BaAu2SnSe3S [P1, no. 1], p-type transport | r²SCAN with spin–orbit coupling (remark: The undoped crystal's own electrons and holes change the coefficient by 10 μV/K or more up to 10¹⁸ per cm³ at 900 K, and the second set's often at heavier doping and lower temperature too. Those values hang on the gap, and on giving electrons and holes the same relaxation time. r2SCAN usually makes a gap too narrow. HSE06 gives these bands a gap of 1.29 eV) | peak thermoelectric power factor per relaxation time at 300 K 3.9 ×10¹⁰ W/(m K² s) | peak thermoelectric power factor per relaxation time at 600 K 9.9 ×10¹⁰ W/(m K² s) | peak thermoelectric power factor per relaxation time at 900 K 16 ×10¹⁰ W/(m K² s)
Sr8RuPt3 [Pm-3m, no. 221] | DFT (PBEsol) | density 6.065 g/cm^3 | mean nearest-neighbour (NN) spacing 3.112 Å | a-axis lattice constant 7.242 Å | ⟨d⟩ from the Pt site to its 8 NNs 3.148 Å
LaScP2 [R-3m, no. 166] | HSE06 hybrid DFT (remark: doubtful: it includes the strain energy of another functional's geometry) | formation energy -1.67 eV/atom
CoGa [C2/m, no. 12] | r2SCAN meta-GGA | Fermi-level DOS projected onto Co 3d orbitals (per eV per Co atom) 0.57 | Fermi-level DOS projected onto Ga 4s orbitals (per eV per Ga atom) 0.023 | Fermi-level DOS projected onto Ga 4p orbitals (per eV per Ga atom) 0.12
YAlSe2S [Pnma, no. 62] | evGW0 | computed VBM–CBM gap 3.03 eV
CaNb(PO4)2 [C2/m] | r2SCAN meta-GGA | energy above the hull (EAH) 48 meV/atom | cohesive energy of the solid 5.93 eV/atom | density 3.47 g/cm^3
SmPtAs [P63/mmc] | r2SCAN meta-GGA | intraband plasma frequency Ωp 2.6 eV | Fermi-surface rms of the electron group velocity 0.45 ×10⁶ m/s | Fermi-level density of states g(EF) summed over spin 0.27 per eV per atom | electron–phonon mass-enhancement parameter λ 0.28 | transport EPC parameter 0.32 | energy below which phonons contribute 50% of the transport coupling constant λtr 11 meV
Na2AgF6 [P21/c, no. 14] | r2SCAN meta-GGA | stiffness coefficient c44 15.1 GPa | stiffness coefficient c55 15.0 GPa | stiffness coefficient c66 13.0 GPa | stiffness coefficient c15 -0.6 GPa | stiffness coefficient c25 0.5 GPa | stiffness coefficient c35 3.1 GPa
Ir2CuZn3 [Cmmm] | r2SCAN meta-GGA | plasma frequency 4.94 eV | root mean square (RMS) electron velocity on the Fermi surface 9.12 ×10⁵ m/s | figure of merit ρ0λ 19.2 ×10⁻¹⁶ Ω m² | minimum plasma energy ħω_p 4.45 eV | largest intraband plasma frequency 5.46 eV | resistivity–mean free path product along the best axis 16.2 ×10⁻¹⁶ Ω m²
Sr2In4Ga3Al [P-4m2, no. 115] | r2SCAN meta-GGA | dNN(In–Ga) 2.65 Å | dNN(In–Al) 2.79 Å | dNN(Sr–In) 3.56 Å
antimony trisulfide [Fddd, no. 70] | HSE06 hybrid DFT | computed VBM–CBM gap 0.66 eV; vs experiment: Sb2S3 (antimonite, Pnma): band gap 1.7 eV
Zr2Co5AlB2 [P4/mbm, no. 127] | r2SCAN meta-GGA | electronic density of states at the Fermi level N(EF) 0.33 per eV per atom
Sr2ScSbO6 [P21/c, no. 14], Zr_Sc | r²SCAN with HSE06 band edges | number of singly occupied orbitals in the +1 charge state 0.00 | number of singly occupied orbitals in the 0 charge state 1 | number of singly occupied orbitals in the -1 charge state 0.00
ScSe2 [C2/m], (001) surface, ending in Se over ScSe, from the bulk band edges | r2SCAN meta-GGA | surface ionization potential (IP) 5.13 eV
cubic ZrO2(111) with a tetragonal CoPt(001) overlayer, coincidence cell 2 | r²SCAN+rVV10 (remark: this method failed a lab check: work of separation) | interface separation energy 1.62 J/m²
ScIn2AlN4 [C2/m, no. 12] | DFT-LDA | harmonic average of the effective mass of holes over crystal directions 0.487 m0
TbPO4 [I41/amd] | PBE0 | formation energy -3.21 eV/atom; vs experiment: formation enthalpy -1969 kJ/mol, or -3.401 eV/atom (powder, 298.15 K, oxide-melt solution calorimetry)
InSn2Cl5 [I4/mcm], (103) surface | r²SCAN+rVV10 | E_surf 0.20 J/m²
Ni2PtAl [P4/mmm, no. 123] | r2SCAN meta-GGA | plasma frequency 4.31 eV | root mean square (RMS) electron velocity on the Fermi surface 4.47 ×10⁵ m/s | figure of merit ρ0λ 13.1 ×10⁻¹⁶ Ω m² | minimum plasma energy ħω_p 4.05 eV | largest intraband plasma frequency 4.43 eV | resistivity–mean free path product along the best axis 12.6 ×10⁻¹⁶ Ω m²
Nb3Cr2Mo4 [P-3m1] | SCAN (remark: doubtful) | mean density of states in a window of roughly ±0.2 eV centred on EF 0.625 states/eV per atom
FeCo4Ge [C2/m] | r2SCAN meta-GGA | mean Bader atomic volume of iron 10.6 Å³ | mean Bader atomic volume of cobalt 11.2 Å³ | mean Bader atomic volume of germanium 13.3 Å³
Al8As3Sb5 [R3m], at 4 GPa | DFT (PBEsol) (remark: doubtful) | electron effective mass m* 0.35 m0
Sc2HfRu3 [P4/mmm] | r2SCAN meta-GGA | real part of the dielectric constant at a wavelength of 633 nm 8.4 | imaginary part of the dielectric constant at a wavelength of 633 nm 15
In2TiO3 [Pnma, no. 62], (101)-oriented surface, terminated by In over In and O | r²SCAN+U | vertical relaxation of surface indium (negative towards the centre of the slab) -0.03 Å
GeSi2N4 [R-3, no. 148] | r2SCAN meta-GGA | formation energy -0.90 eV/atom
Tl6WO12 [R-3] | r2SCAN meta-GGA | electron DOS effective mass 0.17 m0 | CB effective density of states at 300 K 1.7e+18 cm⁻³ | energy difference between the first and second conduction bands 2.72 eV | mh 6.3 m0 | hole DOS effective mass 12 m0 | hole effective density of states (Nv) at 300 K 1e+21 cm⁻³
AgAsS [Pnma, no. 62], (100)-oriented surface, terminated by Ag over S | r2SCAN meta-GGA | average surface stress (fxx + fyy)/2 (positive in tension) -0.1 N/m
BaPd2BiAs [P21/m, no. 11] | r2SCAN meta-GGA | Vzz(Ba) -4.32 ×10²¹ V/m² | η of the EFG at Ba 0.32 | Ba quadrupolar coupling constant CQ (absolute value) 24.6 MHz | highest pure quadrupole resonance frequency of barium 12.5 MHz | Vzz(Bi) 24.7 ×10²¹ V/m² | η of the EFG at Bi 0.18
YAgSe2 [P212121], Y on Ag's site, in the growth that favours it most | r²SCAN with HSE06 band edges | formation energy at the VBM for charge state +2 -0.10 eV | formation energy at the VBM for charge state 0 3.40 eV
TiAl3-type VPt3, uniaxial strain ε = +1.5% along [110] | WC | mean density of states in a window of roughly ±0.2 eV centred on EF 0.952 states/eV per atom | mean Fermi velocity ⟨vF⟩ 2.977 10⁵ m/s | spin polarisation of the electronic states near the Fermi level 30.00 % | maximum spin magnetic moment on a single atom 0.564 μ_B; vs experiment: unstrained VPt3 (phase not stated): ordered moment 1 μB (for V, 1.7 K, atomically ordered)
NbTa2W3 [P-3m1, no. 164] | PET-OMat-S (machine-learned potential) | lowest zone-center optical phonon frequency (negative if imaginary) 128.3 cm-1
Ti4Ru3Rh [Pmmm, no. 47] | r2SCAN meta-GGA | mean Bader atomic volume of titanium 9.2 Å³ | mean Bader atomic volume of ruthenium 19.8 Å³ | mean Bader atomic volume of rhodium 19.7 Å³